First-principles data

cubic WBe4O7 (F-43m, cubic), temperature: 300; self-consistent phonons (a learned potential corrected by r²SCAN, on DFT's structure as the potential relaxed it when warm); static frequency of the softest supercell mode at 300 K from SCPH with an r2SCAN-corrected MLIP: 102 cm^-1; static-limit frequency of the lowest-lying mode that doubles the unit cell, from SCPH at 300 K with a machine-learned potential corrected to the r2SCAN level: 102 cm^-1; static ω(Γ) of the lowest optical branch at T = 300 K (SCPH, ML potential corrected to r2SCAN): 199 cm^-1; anharmonicity measure σ at 300 K from SCPH with an r2SCAN-corrected potential: 0.24; volume at 300 K from SCPH with an r2SCAN-corrected machine-learned potential: 9.20 Å³/atom; F_vib(300 K, SCPH, r2SCAN-corrected MLIP): 88.5 meV per atom
tetragonal SnAl2BeAs4 (I-4, tetragonal), temperature: 300; self-consistent phonons (a learned potential corrected by r²SCAN, on DFT's structure as the potential relaxed it when warm); static frequency of the softest supercell mode at 300 K from SCPH with an r2SCAN-corrected MLIP: 47 cm^-1; static-limit frequency of the lowest-lying mode that doubles the unit cell, from SCPH at 300 K with a machine-learned potential corrected to the r2SCAN level: 63 cm^-1; static ω(Γ) of the lowest optical branch at T = 300 K (SCPH, ML potential corrected to r2SCAN): 94 cm^-1; static frequency of the lowest zone-center optical phonon, if polar, at 300 K (SCPH, r2SCAN-corrected potential): 94 cm^-1; anharmonicity measure σ at 300 K from SCPH with an r2SCAN-corrected potential: 0.19; volume at 300 K from SCPH with an r2SCAN-corrected machine-learned potential: 22.77 Å³/atom
cubic cesium lead fluoride, temperature: 300; self-consistent phonons (a learned potential corrected by r²SCAN, on DFT's structure as the potential relaxed it when warm); static frequency of the softest supercell mode at 300 K from SCPH with an r2SCAN-corrected MLIP: 9 cm^-1; static-limit frequency of the lowest-lying mode that doubles the unit cell, from SCPH at 300 K with a machine-learned potential corrected to the r2SCAN level: 9 cm^-1; static ω(Γ) of the lowest optical branch at T = 300 K (SCPH, ML potential corrected to r2SCAN): 48 cm^-1; static frequency of the lowest zone-center optical phonon, if polar, at 300 K (SCPH, r2SCAN-corrected potential): 48 cm^-1; σ^A(300 K) from SCPH with the geometry optimized by an r²SCAN-corrected ML potential: 0.5; volume at 300 K from SCPH with an r2SCAN-corrected machine-learned potential: 22.81 Å³/atom; vs experiment: volume 22.12 Å³/atom (diffraction)